Ba3HfV2O9 [#5] by r2SCAN+U => atomic volume 13.2 Å³ per atom
ordered Zr0.5Hf0.5O2 [#88] by r2SCAN => atomic volume 11.1 Å³ per atom
MnCu3Zn4 [P4/mmm], -0.75% biaxial strain in the (100) plane by PBEsol => atomic volume 12.3 Å³ per atom
SrHg [#221] by PET-OMAD-S (machine-learned potential) => atomic volume 30.0 Å³ per atom [measured: volume = 30.16 Å³/atom (diffraction)]